Calculated properties

We ran r2SCAN+rVV10 shifted to the HSE06 gap on orthorhombic CaAu2GeS4 (I222) and found that its long-wavelength refractive index is 2.53, its high-frequency dielectric constant ε_∞ is 6.42, its refractive index at a wavelength of 589 nm is 2.72, its birefringence Δn at long wavelengths is 0.136, its birefringence value (Δn) at λ = 589 nm is 0.101 and its threshold energy for direct absorption of 1 per micrometer is 2.72 eV.
When a film of TiSi2(001) (Cmcm) on monoclinic AlWO4(20-1) is calculated with r2SCAN+rVV10 (remark: this method failed a lab check: work of separation), the W_sep is 1.33 J/m^2.
We ran LDA on Hf3Al5 (Pmmm) (on the lattice of Hf3Ga5) and found that its electronic DOS in a window of about ±0.2 eV centered on the Fermi energy is 0.492 states/eV per atom.
We ran r2SCAN with HSE06 band edges on pyrochlore Y2Ge2O7 (Fd-3m) and found that its p-type limit of E_F − E_V is 1.29 eV and its n-type doping limit below the CBM is 0.81 eV.
When mobile electrons in tetragonal Cd4BeS5 (I-4) is calculated with r2SCAN with spin–orbit coupling, the (PF/τ)_max (300 K) is 1.8 ×10¹⁰ W/(m K² s), the (PF/τ)_max (600 K) is 4.8 ×10¹⁰ W/(m K² s) and the (PF/τ)_max (900 K) is 8.7 ×10¹⁰ W/(m K² s).
When trigonal Li7In2 (P-3m1) is calculated with r2SCAN, the shortest Li–Li bond length is 2.79 Å and the Li–In nearest-neighbor distance is 2.84 Å.
We ran HSE06 on cubic Li3InN2 (Ia-3) and found that its computed E_gap is 2.28 eV.
We ran r2SCAN+U on CeBr3 (P63/m) and found that its site-projected magnetic moment of Ce is 1.00 Bohr magnetons.
We ran optB88-vdW on alpha-CsCl (remark: without LO-TO splitting) and found that its highest-frequency Γ mode without LO–TO splitting is 102 cm^-1. In experiments on CsCl (Pm-3m), the highest zone-centre phonon is 101 cm⁻¹ (film, far-infrared transmission).
We ran r2SCAN on tetragonal Ag3CuS2 (I4_1/amd) and found that its computed E_gap is 0.47 eV. In experiments on it, the optical gap is 1.05 eV (jalpaite, I41/amd, optical reflectance).
We ran HSE06 on langasite-type Ca3Al3NbSi2O14 and found that its computed E_gap is 5.60 eV.
We ran HSE06 on rhombohedral MgNiSn2O6 (R3) (spins ferromagnetic) and found that its total magnetic moment per atom is 0.20 μB/atom.
When CsCl-type DyAl is calculated with r2SCAN, the density of states at the Fermi level is 0.31 per eV per atom.
We ran r2SCAN+rVV10 with HSE06 band edges on cubic Tm2O3(110) grown on cubic InP(110) (remark: 4f levels left out) and found that its E_v(Tm2O3) - E_v(InP) is -2.02 eV and its E_c(Tm2O3) - E_c(InP) is 2.24 eV.
When K4Au4SnGe (C2) (on the lattice of K4Au4SnPb) is calculated with PBEsol, the computed E_gap is 0.00 eV.
We ran HSE06 on orthorhombic PbCdUO6 (Cmmm) and found that its computed E_gap is 1.37 eV.
When rhombohedral Mn2CrGeS6 (R3) is calculated with r2SCAN, the 15 component of the elastic stiffness tensor in Voigt notation is -2.1 GPa.
When rhombohedral Y2CoAl3 (R-3m) is calculated with r2SCAN, the optical reflectivity R at 450 nm is 49 %, the optical reflectivity R at 550 nm is 52 %, the optical reflectivity R at 633 nm is 56 % and the optical reflectivity R at 650 nm is 57 %.
We ran r2SCAN with spin–orbit coupling on Mo5CoRh6 (Immm) and found that its μ_orb of Co (spins ∥ a) is 0.081 Bohr magnetons.
We ran r2SCAN on tetragonal FePd3Al4 (P4/mmm) and found that its minimum optical phonon frequency ω_min at the Γ point (imaginary modes negative) is 83.43 cm^-1.
When rhombohedral InBNAs (R3m) (+3% shear strain between [1-100] and [0001]) is calculated with PET-OMat-S (machine-learned potential), the E_strain is 1.613 meV atom⁻¹ and the shearing stress (τ) is 1.175 GPa.
We ran HSE06 on monoclinic RbCa2Mo2O8(OH)·H2O (Cm) and found that its total magnetic moment per atom is 0.00 μB/atom.
When valence-band holes in rhombohedral Na2Sn(OH)6 (R-3) is calculated with HSE06 with spin–orbit coupling (remark: The holes are so heavy that they may hop rather than move in bands, which the calculation assumes), the S at carrier concentration 1e+18 cm⁻³ and T = 300 K is 799 uV/K, the S at carrier concentration 1e+19 cm⁻³ and T = 300 K is 600 uV/K, the S at carrier concentration 1e+20 cm⁻³ and T = 300 K is 402 uV/K and the S at carrier concentration 1e+21 cm⁻³ and T = 300 K is 200 uV/K.
We ran r2SCAN on glassy (Al2O3)0.607(Ta2O5)0.262(HfO2)0.131 (remark: a learned potential made the glass) and found that its total dielectric constant (electronic + ionic) is 10.062.
When the rhombohedral Sr3CaIrO6 (10-11) surface (R-3c) (top layer O, then SrCa and, on the other side, top layer Sr, then O) is calculated with r2SCAN, the mean surface energy γ is 1.25 J/m^2 and the mean direction-averaged surface stress (tensile positive) is 0.3 N/m.
We ran TM on tetragonal CrTi2NbN4 (I-4m2) and found that its total magnetic moment per atom is 0.32 μB/atom.
When the (100) surface of Ba2MgAsSb (Cmc21) (4.7 Å film) is calculated with SG4, the surface ionization potential is 2.44 eV.
When Be8Ni8Cr14UO40 (P2/m) is calculated with r2SCAN, the maximum atomic magnetic moment μ_max is 2.47 Bohr magnetons, the μ_0M is 0.24 T and the magnetic energy difference ΔE = E_other − E_FM (lowest-energy other order) is -35 meV per magnetic atom.
When cubic Hf2FeCu (Fm-3m) is calculated with PET-OMat-S (machine-learned potential), the minimum optical phonon frequency ω_min at the Γ point (imaginary modes negative) is 113.1 cm^-1.
We ran r2SCAN on the alpha-Li2O (110) surface (8.1 Å film) and found that its surface ionization potential is 5.08 eV.
We ran PBEsol on tetragonal Mg4NiGe (P4/nbm) and found that its total magnetic moment per atom is 0.00 μB/atom.
We ran r2SCAN on Ca3Al2Ge3O12 garnet and found that its Pugh's ratio B/G is 1.65, its longitudinal wave velocity is 8.01 km/s, its shear-wave speed c_s is 4.64 km/s, its Debye sound velocity v_D is 5.15 km/s, its θ_D is 687 K and its minimum lattice thermal conductivity is 1.9 W m⁻¹ K⁻¹.